First-principles data

r2SCAN predicts that MgZn2P2 (space group Pmn21) has a formation energy per atom of -0.5 eV atom⁻¹.

HSEsol gives CsNaS (space group P4/nmm, No. 129) a formation energy per atom of -1.2 eV atom⁻¹.

PBEsol predicts that HfTi2C (space group Cmmm, No. 65) has a volumetric mass density of 7.83 g/cm3 and a total DOS at the Fermi energy of 0.82 per eV per atom.

r2SCAN+rVV10 gives Ba3Au4Se4F2 (space group Fmmm, No. 69) a volumetric mass density of 8.13 g/cm3, a signed distance to the hull of all other phases (positive above) of 24 meV atom⁻¹ and an energy of cohesion of 4.40 eV atom⁻¹.

r2SCAN gives Cs5AuSe2 (space group P4/nmm, No. 129) a calculated Eg^dir of 1.96 eV.

r2SCAN predicts that cubic pyrochlore Y2Ge2O7 has a volumetric mass density of 5.93 g/cm3, a signed distance to the hull of all other phases (positive above) of -48 meV atom⁻¹ and an energy of cohesion of 6.12 eV atom⁻¹.

HSE06 predicts that BaAl2SiS6 (space group Cc, No. 9) has a calculated energy gap of 4.1 eV.

r2SCAN gives GdIrH2 (space group P6_3/mmc, No. 194) an atomic volume of 13 A^3/atom.

PBE gives Cs2Cr3S4 (space group Fmm2) a magnetic moment per atom of 0.0 μB per atom.

optB88-vdW predicts that a free-standing 2D crystal of SnSb2Te4 (space group R-3m, No. 166) (2 layers) has a cleavage energy of 0.4 J m-2.

r2SCAN predicts that Pb4PtS3 (space group Pm-3m, No. 221) has a magnetic moment per atom of 0.0 μB per atom.

r2SCAN gives Cs2PdTeO5 (space group C2/m, No. 12) an atomic volume of 18 A^3/atom.

r2SCAN, of the electrons alone, at long wavelengths predicts that beta-Li3TaO4 (space group C2/c) has an optical refractive index of 1.888 and a double refraction of 0.108.

r2SCAN gives Rb5In4I9 (space group I4/mmm, No. 139) a formation energy per atom of -1.2 eV atom⁻¹.

r2SCAN+rVV10 predicts that Ge3AsTe2 (space group R-3m) has a magnetic moment per atom of 0.0 μB per atom.

rVV10 gives a (110) slab of Hf2RuNi (space group Fm-3m, No. 225) (9.1 Å film) a vacuum work function of 4.3 eV.

r2SCAN gives Li3FeN2 (space group P1) a maximum local moment m_max of 3.16 Bohr magnetons, a net magnetization of 0.00 T and an energy of the lowest non-ferromagnetic order relative to the ferromagnetic state of -512.5 meV per magnetic atom.

r2SCAN predicts that GdTa2B6 (space group P6_3/mmc, No. 194) has a shear modulus G of 223 GPa and a Young's modulus E of 509 GPa.

When Mn2O3 (Ia-3) is measured, the density is 5.032 g/cm³ (bixbyite, Tl2O3 type, 298 K, X-ray density). r2SCAN+U gives Mn2O3 (space group Ia-3, No. 206) a volumetric mass density of 4.95 g/cm3, a signed distance to the hull of all other phases (positive above) of 8 meV atom⁻¹ and a total DOS at the Fermi energy of 0.35 per eV per atom.

PBE+D3(BJ) gives a free-standing 2D crystal of WSSe (space group R3m, No. 160) (2 layers) a cleavage energy of 0.6 J m-2.

r2SCAN gives YbCuBi (space group P63mc) an electrical resistivity at 300 K of 32 μΩ-cm.

As measured, WC (P-6m2) has a = 2.907, c = 2.837 Å (hexagonal) and a density of 15.7 g/cm³ (pore-free). PBEsol predicts that hexagonal WC (space group P-6m2) has a cell length a of 2.898 Å, a c lattice constant of 2.828 Å, a volumetric mass density of 15.81 g/cm3, a nearest-neighbor distance averaged over all atoms of 2.191 Å and an average bond length from W to its 6 closest atoms of 2.191 Å.

PET-MAD-S 1.6 (machine-learned potential) gives YB6 (space group Pm-3m) (+3% biaxial strain in the (001) plane) a ΔE vs. the undeformed cell of 23.41 meV atom⁻¹ and a direction-averaged in-plane stress σip (positive for tension) of 12.30 GPa.

PBE predicts that MnSbO4 (space group P-1, No. 2) has a volumetric mass density of 5.88 g/cm3, a signed distance to the hull of all other phases (positive above) of 55 meV atom⁻¹ and an energy of cohesion of 4.62 eV atom⁻¹.

r2SCAN predicts that Li2PdAl (space group F-43m, No. 216) has a magnetic moment per atom of 0.0 μB per atom.

r2SCAN predicts that FeCr2N4 (space group Fd-3m, No. 227) has a volumetric mass density of 5.22 g/cm3, a signed distance to the hull of all other phases (positive above) of 318 meV atom⁻¹, an energy of cohesion of 4.62 eV atom⁻¹ and a total DOS at the Fermi energy of 0.48 per eV per atom.

r2SCAN gives Cs6KO2I (space group Fm-3m, No. 225) a volumetric mass density of 3.72 g/cm3, a signed distance to the hull of all other phases (positive above) of 183 meV atom⁻¹ and an energy of cohesion of 2.08 eV atom⁻¹.

In the lab, SiO2 (P41212) at ambient pressure shows a bulk modulus of 16.4 GPa (single crystal, Brillouin scattering). PET-OMAD-S (machine-learned potential) gives α-cristobalite SiO2 (space group P4_12_12, No. 92) (at 6 GPa) a bulk elastic modulus of 46 GPa.

Measurements on RbCl (Fm-3m) at ambient pressure find a band gap of 8.29 eV. PBE gives rock-salt RbCl (space group Fm-3m, No. 225) (at 0.5 GPa) a calculated lowest direct bandgap of 4.933 eV.

r2SCAN gives LiAuS2 (space group C2/m, No. 12) a magnetic moment per atom of 0.0 μB per atom.

r2SCAN gives Na3LiBe2F8 (space group P21/c) a calculated Eg^dir of 8.19 eV.

PW91 gives Cs2Ga2SO3 (space group R-3m, No. 166) (remark: doubtful) a hole effective mass mh* harmonically averaged over directions of 2.341 m₀.